Simulation summary

PtPdCo3Ni [R3m] was studied in PET-OMat-S (machine-learned potential), where its V/N equals 13 Å3/atom. Within PET-MAD-S 1.6 (machine-learned potential), BiKZn [P4/nmm] is found to have a V/N of 31 Å3/atom. Within PET-MAD-S 1.6 (machine-learned potential), Cd3Hg3Se2Te4 [Cm] (uniaxially strained by +1.2% along [010]) is found to have a V/N of 33 Å3/atom. Within r2SCAN, Ag2Ca3Ni7 [R-3m] is found to have a V/N of 15 Å3/atom. Al3AsP2 [P-4m2] (at a pressure of 1 GPa) was studied in r2SCAN, where its V/N equals 21 Å3/atom. Within WC, MnRu3V2 [P4/mmm] (remark: not the ground state) is found to have a V/N of 13 Å3/atom. BeZnS2 [Pmc21] was studied in r²SCAN+SOC, where its V/N equals 17 Å3/atom. AgBa4GaO6 [Cmcm] (at a pressure of 20 GPa) was studied in PET-MAD-S 1.6 (machine-learned potential), where its V/N equals 15 Å3/atom. MgMnO2 [P2_1/m] was studied in r²SCAN+U, where its V/N equals 10 Å3/atom. Within PBEsol, BaIr [R-3m] (at a pressure of 2 GPa) is found to have a V/N of 32 Å3/atom. F6IrK3 [P2_1/c] was studied in r2SCAN, where its V/N equals 17 Å3/atom. In experiments on F2Hg (Fm-3m), the volume is 14.17 Å³/atom (diffraction). fluorite-type F2Hg was studied in rVV10, where its V/N equals 15 Å3/atom. BeCdMg2Te4 [Cm] was studied in r2SCAN, where its V/N equals 31 Å3/atom. Experiment gives KCuCl3 (P21/c) a volume of 24.06 Å³/atom (diffraction). sanguite (KCuCl3) [P21/c] was studied in r²SCAN+U, where its V/N equals 24 Å3/atom. CsKMg2As2 [P4mm] was studied in mBEEF, where its V/N equals 30 Å3/atom. C16H34N6O4S2 [P-1] was studied in r²SCAN+rVV10, where its V/N equals 8 Å3/atom.